Simulation summary

Task: estimate the r2SCAN+rVV10 result for RbAlCl4 (rubidium aluminum chloride) [Pnma].
Answer: formation energy per atom -2.10 eV atom⁻¹

Q: What does DFT (PBEsol) give for hexagonal tungsten carbide [P-6m2]?
A: The N(E) within ~0.2 eV of EF is 0.146 states/eV per atom, the Hill-averaged shear modulus GH is 295.3 GPa, the Young's modulus (Voigt–Reuss–Hill average) is 714.5 GPa, the second-order elastic constant C11 is 735.5 GPa, the second-order elastic constant C12 is 247.0 GPa and the second-order elastic constant C13 is 189.4 GPa.
In the lab, WC (P-6m2) shows a shear modulus of 274 GPa (δ-WC, hexagonal), a Young's modulus of 720 GPa (hexagonal), a C11 of 720 GPa (single crystal), a C12 of 254 GPa (single crystal, ultrasonic pulse-echo) and a C13 of 267 GPa (single crystal).

Q: What does PBEsol+SOC give for Nb2VCN2 [P-6m2]?
A: The calculated band gap is 0.00 eV.

Task: estimate the r2SCAN+D4 with independent particles and HSE06's gap result for GeAsS [C2/m].
Answer: polarization-dependent absorption edge shift 1.35 eV

Q: What does PET-MAD-S 1.6 (machine-learned potential) give for InGa5As6 (indium gallium arsenide) [Cm]?
A: The V/N is 23.8 A^3/atom.

Task: estimate the r2SCAN+rVV10 result for SrCdSiS4 [Ama2].
Answer: V/N 23.7 A^3/atom

Task: estimate the revPBE result for gallium-I (remark: doubtful).
Answer: ⟨vF⟩ 7.744 10⁵ m/s

Task: estimate the hybrid DFT (HSE06) result for Se2S [C2].
Answer: calculated smallest valence-to-conduction band separation at the same k-point 1.78 eV

Task: estimate the DFT (r2SCAN) result for TaSi2P2 [R3m].
Answer: V/N 19.2 A^3/atom

Task: estimate the DFT (PBE) result for CsPd2AuTe4 [Cmmm].
Answer: formation energy per atom -0.43 eV atom⁻¹

Q: What does PET-OMAD-S (machine-learned potential) give for the Mg-Cd compound MgCd5 [P-62m] (remark: doubtful: it relaxed to a cell whose proportions differ from the given one's by over 8%)?
A: The mixing energy relative to Cd and Mg in the P63/mmc structure is -48.05 meV per atom.

Task: estimate the WC result for α-titanium [P6_3/mmc] ((0001) biaxial strain, ε∥ = +1.6%, ε⊥ = 0).
Answer: wavenumber of the lowest-lying optical phonon at the Brillouin zone centre (negative if imaginary) 129.6 1/cm

Q: What does Boltzmann equation in r2SCAN give for Zn2GaTaN4 (zinc gallium tantalum nitride) [I-4] (temperature: 300)?
A: The average lattice thermal conductivity at 300 K (r2SCAN) is 47.0 W m⁻¹ K⁻¹, the smallest eigenvalue of the κL tensor at 300 K (r2SCAN-BTE) is 46.48 W m⁻¹ K⁻¹, the κL,max/κL,min at 300 K (r2SCAN, BTE) is 1.03, the ⟨Γ/ω⟩ (phonon BTE, r2SCAN, 300 K) is 0.6 % and the wave-like tunneling fraction of the lattice thermal conductivity at 300 K from the Boltzmann transport equation with r2SCAN is 0.0 %.

Task: estimate the DFT (PBEsol) result for the Ti-Ir-Al compound TiIrAl [I4mm].
Answer: second-order elastic constant C13 152.3 GPa, second-order elastic constant C33 185.9 GPa, second-order elastic constant C44 113.2 GPa, polarization-averaged intraband plasma energy 3.291 eV, in-plane Drude plasma frequency 2.990 eV and c-axis Drude plasma frequency 3.823 eV

Q: What does DFT (PBEsol) give for NbRe2 [I4/mmm]?
A: The resistivity ρ at 300 K is 15.0 μΩ·cm.

Q: What does DFT (LDA) give for the Ti-Nb-Al compound TiNbAl2 [I-4m2]?
A: The calculated band gap is 0.00 eV.

Task: estimate the r2SCAN+U result for Rb2MnO4 [C2/m] (remark: the magnetic order is undecided).
Answer: maximum magnetic moment on an individual atom 0.82 Bohr magnetons, saturation magnetic polarisation Js 0.00 T and energy of the lowest non-ferromagnetic order relative to the ferromagnetic state -1 meV per magnetic atom

Q: What does r2SCAN+rVV10 give for NiPdTe (nickel palladium telluride) [P4/nmm]?
A: The net spin moment is 0.00 μB/atom.

Task: estimate the DFT (r2SCAN) result for thorite (thorium orthosilicate).
Answer: V/N 13.5 A^3/atom
In the lab, ThSiO4 (I41/amd) shows a volume of 13.45 Å³/atom (diffraction).

Q: What does hybrid DFT (HSE06) give for ZnInPS [Pca2_1]?
A: The calculated band gap is 2.23 eV.

Task: estimate the r2SCAN+rVV10 result for Cs2AgCuF6 [Fm-3m].
Answer: formation energy per atom -2.29 eV atom⁻¹

Q: What does DFT (PBE) give for ordered Mg0.625Hg0.375 [P6_3/mcm]?
A: The V/N is 22.3 A^3/atom.
In experiments on it, the volume is 21.90 Å³/atom (diffraction).

Q: What does hybrid DFT (HSE06) give for Ba2CeZrO6 [C2/m]?
A: The calculated smallest valence-to-conduction band separation at the same k-point is 4.25 eV.

Task: estimate the DFT (r2SCAN) result for NdAgPo2 [P212121] (remark: 4f moments left out).
Answer: net spin moment 0.00 μB/atom